First-principles data

SrMgVF₆ in P3̄1c, trigonal, T/K = 600 / r2SCAN+U / 50% thermal conductivity accumulation frequency at 100 nm grain size: 58 1/cm / 90% thermal conductivity accumulation frequency at 100 nm grain size: 166 1/cm
La2AgSn8 in P4/mmm / r²SCAN / La 5d PDOS at E_F (states/eV/La atom): 0.46 / La 4f PDOS at E_F (states/eV/La atom): 0.16 / Ag 4d PDOS at E_F (states/eV/Ag atom): 0.086 / Sn 5s PDOS at E_F (states/eV/Sn atom): 0.076 / Sn 5p PDOS at E_F (states/eV/Sn atom): 0.39
Fm-3m ErSb(100) on I-42m Zr3GeO8(001) / r2SCAN+rVV10 (remark: this method failed a lab check: work of separation) / work of separation per unit area: 1.28 J/m^2
Ho₂Ni₂Pb in Cmmm, orthorhombic, (010) surface plane, Pb termination above Ho / r²SCAN / WF: 4.50 eV
FrNbCl₆ in C2/c, monoclinic / r2SCAN+rVV10 / francium electric field gradient (V_zz): 1.58 ×10²¹ V/m² / Fr-site field-gradient asymmetry parameter: 0.88 / niobium electric field gradient (V_zz): -0.50 ×10²¹ V/m² / Nb-site field-gradient asymmetry parameter: 0.57 / magnitude of the Nb quadrupole coupling constant: 3.86 MHz / highest pure quadrupole resonance frequency of niobium: 0.626 MHz
NaFeIn₂F₆ in Fm3̄m, cubic / r2SCAN+SOC / MAE/V: -0.032 MJ/m³ / MCA energy: -0.031 meV per magnetic atom
Sc₂SiSe in Cmcm, orthorhombic / r²SCAN / optical reflectivity R at 450 nm: 34 % / optical reflectivity R at 550 nm: 36 % / optical reflectivity R at 633 nm: 41 % / optical reflectivity R at 650 nm: 42 %
Ir₃PdSn₄ in P2/m, monoclinic / r²SCAN / average volume of iridium atoms by Bader partitioning: 21.9 Å^3 / average volume of palladium atoms by Bader partitioning: 19.3 Å^3 / average volume of tin atoms by Bader partitioning: 18.0 Å^3
3R-MoTe₂ in R3m, rhombohedral, Teᵢ defect / r2SCAN+rVV10 with HSE06 band edges (remark: further charges may be stable) / PL band width W(300 K) for electron capture by the +2 state: 0.28 eV
Mg₆CuGa₂ in P6̄2m, hexagonal / r²SCAN / first-neighbor distance r(Mg–Cu): 2.63 angstrom / first-neighbor distance r(Mg–Ga): 2.87 angstrom
NZP-type KZr₂(PO₄)₃ / r²SCAN / volume: 14.8 A^3/atom [observed: volume 14.53 Å³/atom (diffraction)]
AuIn₂Ga₂ in P4/mbm, tetragonal / r²SCAN / unscreened Drude plasma energy: 7.34 eV / smallest principal value of unscreened ħω_p: 6.90 eV / energy of the lowest plasmon mode: 12.12 eV / −ε_1/ε_2 at 633 nm: 1.1 / α_s (opaque sample): 18 % / visible light transmission (VLT) through a 10 nm film: 12 %